| Compound | Space group | Theory | Result | lab value |
|---|---|---|---|---|
| NiTi₃Sn₂P₆O₂₄ | R3 | r²SCAN+U | spontaneous magnetization 0.050 T | - |
| Pt₄IrRh₅ | P4/mmm | DFT (r2SCAN) | spontaneous magnetization 0.12 T; DOS spin polarization at E_F 1 % | - |
| Co₃MnB₄ | Pm | DFT (r2SCAN) | spontaneous magnetization 0.42 T; DOS spin polarization at E_F -64 % | Co0.75Mn0.25B (alloy, Pnma): saturation moment per atom = 0.2646 μB (VSM) |
| ULiBr₅ | C2/c | r²SCAN+U | spontaneous magnetization 0.090 T | - |
| NpScLi₂Te₄ | P2/m | r²SCAN+rVV10 | spontaneous magnetization 0.21 T | - |
| Al₂Co₉Nb | P4/mmm | DFT (r2SCAN) | spontaneous magnetization 1.14 T; DOS spin polarization at E_F -8 % | - |
| Sn₂FeHf₆ | P6̄2m | DFT (r2SCAN) | spontaneous magnetization 0.055 T; DOS spin polarization at E_F -11 % | - |
| Sc₅Ge₂Se₂ | Cmce | DFT (r2SCAN) | spontaneous magnetization 0.16 T; DOS spin polarization at E_F -24 % | - |